Calculations on the gold ruthenium oxide Au2RuO6 in P-1 with DFT-r2SCAN yield an average volume per atom of 15.4 Å3/atom. With DFT-r2SCAN, we obtain for TaNiCo2 intermetallic in P4/mmm an average volume per atom of 11.9 Å3/atom. With rVV10, we obtain for HfZrTiS6 in Cm an average volume per atom of 21.9 Å3/atom. With DFT-r2SCAN, we obtain for Y3CoGa3Si2 in P-62m an average volume per atom of 18.6 Å3/atom. Calculations on the strontium calcium selenide SrCa2Se3 in P-3m1 with r2SCAN+rVV10 yield an average volume per atom of 27.3 Å3/atom. With r2SCAN+rVV10, we obtain for Ba2NiP in Imm2 an average volume per atom of 35.9 Å3/atom. With DFT-r2SCAN, we obtain for K3Hg2CdF9 in P-3m1 an average volume per atom of 17.9 Å3/atom. With DFT-r2SCAN, we obtain for AgAl2O6P in C2/c an average volume per atom of 11.9 Å3/atom. With WC, we obtain for CdMgSSe in P3m1 (P = 6 GPa) an average volume per atom of 23.2 Å3/atom. Calculations on the uranium nickel arsenide UNiAs2 in P4/nmm with DFT-r2SCAN yield an average volume per atom of 18.3 Å3/atom. With DFT-PBEsol, we obtain for Ta6PtAl2 in P-62m an average volume per atom of 17.2 Å3/atom. With r2SCAN+rVV10, we obtain for a random solid solution of ZrS1.125Se1.875 in P21/m an average volume per atom of 23.0 Å3/atom. With r2SCAN+rVV10, we obtain for Sn3PSe2 in I4/mmm an average volume per atom of 24.9 Å3/atom. Calculations on CrZn7 intermetallic in Fm-3m with DFT-r2SCAN yield an average volume per atom of 14.1 Å3/atom. With DFT-r2SCAN, we obtain for Sc2Ir4GaAl intermetallic in P4/mmm an average volume per atom of 14.9 Å3/atom. With DFT-HSE06, we obtain for KIBr2 in P63/mmc an average volume per atom of 50.1 Å3/atom. Calculations on Nb2Cr3Ru intermetallic in R-3m with DFT-r2SCAN yield an average volume per atom of 14.1 Å3/atom. Calculations on a random solid solution of Ru0.367Ga0.633As in F-43m with DFT-r2SCAN yield an average volume per atom of 21.9 Å3/atom. With DFT-r2SCAN, we obtain for the yttrium plutonium nitride YPu3N4 in Cmmm an average volume per atom of 15.1 Å3/atom. Calculations on Rb2SbSeCl5 in I4mm with DFT-r2SCAN yield an average volume per atom of 30.3 Å3/atom. Calculations on helvine (Mn4Be3Si3O12S) with r2SCAN+rVV10 yield an average volume per atom of 12.2 Å3/atom. Measurements on Mn4Be3Si3O12S (P-43n) find a volume of 12.14 Å³/atom (diffraction). With r2SCAN+U, we obtain for iron(III) fluoride (FeF3) in P6/mmm an average volume per atom of 15.6 Å3/atom. When FeF3 (R-3c) is measured, the volume is 12.98 Å³/atom (diffraction). Calculations on Ga5In2PSb6 in R3m (P = 1 GPa) with PET-OMAD-S (machine-learned potential) yield an average volume per atom of 28.4 Å3/atom. Calculations on As6O13 in P21/m with DFT-r2SCAN yield an average volume per atom of 11.4 Å3/atom.